{"formula": "orthorhombic PdY2Ge", "sg": "Amm2, orthorhombic", "xc": "PBEsol", "cell volume per atom [Å³ per atom]": 22.1}
{"formula": "monoclinic C5H8Cl3MnNO", "sg": "P2_1/c, monoclinic", "xc": "r²SCAN+rVV10", "cell volume per atom [Å³ per atom]": 12.1, "experiment": "volume 12.60 Å³/atom (153 K, diffraction)"}
{"formula": "orthorhombic Fe3Mn3Ge2", "sg": "Pmmn, orthorhombic", "case": "2/2 SL", "xc": "PET-OMat-S (machine-learned potential)", "cell volume per atom [Å³ per atom]": 11.6}
{"formula": "rhombohedral CuPt3Ge6", "sg": "R-3m, rhombohedral", "xc": "PBEsol", "cell volume per atom [Å³ per atom]": 17.4}
{"formula": "Na3LiBe2H8", "sg": "P-3m1", "xc": "r2SCAN", "cell volume per atom [Å³ per atom]": 9.7}
{"formula": "orthorhombic Na2BaGeSSe3", "sg": "Cmc2_1, orthorhombic", "xc": "PBEsol", "cell volume per atom [Å³ per atom]": 25.7}
{"formula": "cubic Co3Ge", "sg": "Fm-3m, cubic", "xc": "r2SCAN", "cell volume per atom [Å³ per atom]": 11.3}
{"formula": "triclinic Ag2BaGeSe3S", "sg": "P1, triclinic", "xc": "r²SCAN+rVV10", "cell volume per atom [Å³ per atom]": 25.6}
{"formula": "orthorhombic MnVP2", "sg": "Pmc2_1, orthorhombic", "xc": "r2SCAN", "cell volume per atom [Å³ per atom]": 13.9}
{"formula": "trigonal NiCs2TeO6", "sg": "P-3m1, trigonal", "case": "at 12 GPa", "xc": "PET-MAD-S 1.6 (machine-learned potential)", "cell volume per atom [Å³ per atom]": 14.8}
{"formula": "V3Ge0.5As0.5", "sg": "Pm-3n, cubic", "case": "disordered solid solution", "xc": "r2SCAN", "cell volume per atom [Å³ per atom]": 13.2}
{"formula": "monoclinic RhSr2Sb2", "sg": "C2/m, monoclinic", "xc": "r²SCAN+rVV10", "cell volume per atom [Å³ per atom]": 28.4}
{"formula": "tetragonal AlZn4Pt3Sr2", "sg": "P-4m2, tetragonal", "xc": "r2SCAN", "cell volume per atom [Å³ per atom]": 19.5}
{"formula": "trigonal IrCuAsO6", "sg": "P-31c, trigonal", "xc": "r2SCAN", "cell volume per atom [Å³ per atom]": 10.3}
{"formula": "trigonal Cd2SrAs2", "sg": "P-3m1, trigonal", "xc": "LDA", "cell volume per atom [Å³ per atom]": 24.2}
{"formula": "monoclinic InPd2Ca8", "sg": "C2/m, monoclinic", "xc": "r2SCAN", "cell volume per atom [Å³ per atom]": 31.5}
{"formula": "monoclinic C12H12Br2N4O3", "sg": "P2_1, monoclinic", "xc": "r²SCAN+rVV10", "cell volume per atom [Å³ per atom]": 10.3}
{"formula": "trigonal Bi4GeS7", "sg": "P-3m1, trigonal", "xc": "HSE06+D3", "cell volume per atom [Å³ per atom]": 23.8}
{"formula": "orthorhombic TaAgCs2Te4", "sg": "Fddd, orthorhombic", "xc": "r²SCAN+rVV10", "cell volume per atom [Å³ per atom]": 40.2}
{"formula": "monoclinic TcH2Br6", "sg": "C2/c, monoclinic", "xc": "r²SCAN+rVV10", "cell volume per atom [Å³ per atom]": 26.0}
{"formula": "tetragonal Ag2Ba2SeTeF2", "sg": "P4mm, tetragonal", "xc": "HSE06", "cell volume per atom [Å³ per atom]": 24.0}
{"formula": "tetragonal InMnSrP", "sg": "P4/nmm, tetragonal", "xc": "PBEsol", "cell volume per atom [Å³ per atom]": 22.0}
{"formula": "monoclinic CdAgSbS4", "sg": "C2, monoclinic", "case": "I-4 ordering", "xc": "HSE06", "cell volume per atom [Å³ per atom]": 27.4}
{"formula": "Ti11O14", "sg": "P-1", "xc": "r²SCAN+U", "cell volume per atom [Å³ per atom]": 10.5}
{"formula": "monoclinic C28H20N2O4", "sg": "C2/c, monoclinic", "xc": "HSE06+D3(BJ)", "cell volume per atom [Å³ per atom]": 9.4, "experiment": "volume 9.51 Å³/atom (123 K, diffraction)"}
{"formula": "tetragonal Sn4AuPd", "sg": "P4/mmm, tetragonal", "xc": "r2SCAN", "cell volume per atom [Å³ per atom]": 24.0}
{"formula": "CsNaZnS2", "sg": "C2/c", "xc": "r2SCAN", "cell volume per atom [Å³ per atom]": 26.2}
{"formula": "hexagonal AlMg14La", "sg": "P-6m2, hexagonal", "xc": "r2SCAN", "cell volume per atom [Å³ per atom]": 23.6}
{"formula": "monoclinic K2H2Te", "sg": "C2/c, monoclinic", "xc": "PET-OMat-S (machine-learned potential)", "cell volume per atom [Å³ per atom]": 28.2}
{"formula": "Ti4NiPd", "sg": "P4/mmm", "xc": "r2SCAN", "cell volume per atom [Å³ per atom]": 15.2}
{"formula": "cubic Cr3Si", "sg": "Fm-3m, cubic", "xc": "MACE-MPA-0 (machine-learned potential)", "cell volume per atom [Å³ per atom]": 11.4, "experiment": "Cr3Si (Pm-3n): volume 11.81 Å³/atom (diffraction)"}
{"formula": "tetragonal Ni2Cu4Ti2B", "sg": "I4/mmm, tetragonal", "xc": "r²SCAN+rVV10", "cell volume per atom [Å³ per atom]": 11.8}